DFT results

We ran r²SCAN+U+rVV10 on Cs2LiMnBr6 (space group No. 164) and found that its 5p-projected electron count per Cs site in the occupied bands is 6.0, its cesium 5p band centre (filled states only, Fermi level at zero) is -7.04 eV, its 3d-projected electron count per Mn site in the occupied bands is 5.2, its manganese 3d band centre (filled states only, Fermi level at zero) is -3.93 eV, its 4p-projected electron count per Br site in the occupied bands is 5.6 and its bromine 4p band centre (filled states only, Fermi level at zero) is -1.86 eV.

When Hf5Si3/Si(001), with segregated N is calculated with r²SCAN, the interfacial energy is 0.62 J/m².

When Na4CdPt3O8 (space group No. 12) is calculated with r²SCAN, the calculated energy gap including spin-orbit interaction is 1.27 eV.

We ran r²SCAN on GaSbO4 (space group No. 65) and found that its main component V_zz of the EFG tensor at Ga is -3.91 ×10²¹ V/m², its EFG asymmetry (Ga) is 0.95, its Ga quadrupolar coupling constant C_Q (absolute value) is 16.2 MHz, its highest ν_NQR(Ga) is 9.21 MHz, its main component V_zz of the EFG tensor at Sb is 9.83 ×10²¹ V/m² and its EFG asymmetry (Sb) is 0.90.

When NaInSe2 (space group No. 166) is calculated with r²SCAN, the modulus of rigidity is 27.0 GPa, the Young's modulus is 67.0 GPa, the lateral contraction ratio ν is 0.24, the density is 5.10 g/cm³, the modulus of hydrostatic compression is 42.6 GPa and the universal anisotropy is 0.21.

When Nb4SiC2As (space group No. 187) is calculated with r²SCAN, the As quadrupolar coupling constant C_Q (absolute value) is 32.1 MHz and the highest ν_NQR(As) is 16.0 MHz.

When the (110) surface of YbVO4 (space group I41/amd) (4.9 Å film) is calculated with HISS, the valence band maximum below the vacuum level is 9.44 eV.

We ran r²SCAN+SOC on Cs3Mn3V4O16 (space group No. 2) and found that its anisotropy constant K is 0.30 MJ/m³, its E_MCA is 0.27 meV per magnetic atom, its magnetocrystalline anisotropy field μ₀H_A is 2.4 T, its magnetic hardness parameter κ is 1.92, its upper bound on (BH)_max is 20 kJ/m³ and its spin contribution to the magnetization is 0.32 T.

When GaPO4 (space group No. 4) is calculated with r²SCAN shifted to the HSE06 gap, the zero-frequency electronic refractive index is 1.52, the electronic contribution to the dielectric constant is 2.30, the real part of the complex refractive index at 589 nm is 1.53, the static electronic birefringence is 0.003, the optical birefringence at 589 nm is 0.003 and the V-number is 75. Experiment gives GaPO4 (P3121) an electronic permittivity of 2.57 (optical). Experiment gives GaPO4 (quartz type, P3121) a refractive index of 1.603 (at 589 nm).

We ran r²SCAN on PrCdAsO (space group No. 129) and found that its energy separation between the two highest valence bands is 0.00 eV.

When Fr2RbV3F12 (space group No. 148) is calculated with r²SCAN+U, the saturation magnetic polarisation J_s is 0.22 T.

We ran r²SCAN+rVV10 on amorphous Zr65Ti35 oxide (remark: a learned potential made the glass) and found that its electronic contribution to the dielectric constant is 5.01 and its total static dielectric constant is 26.3.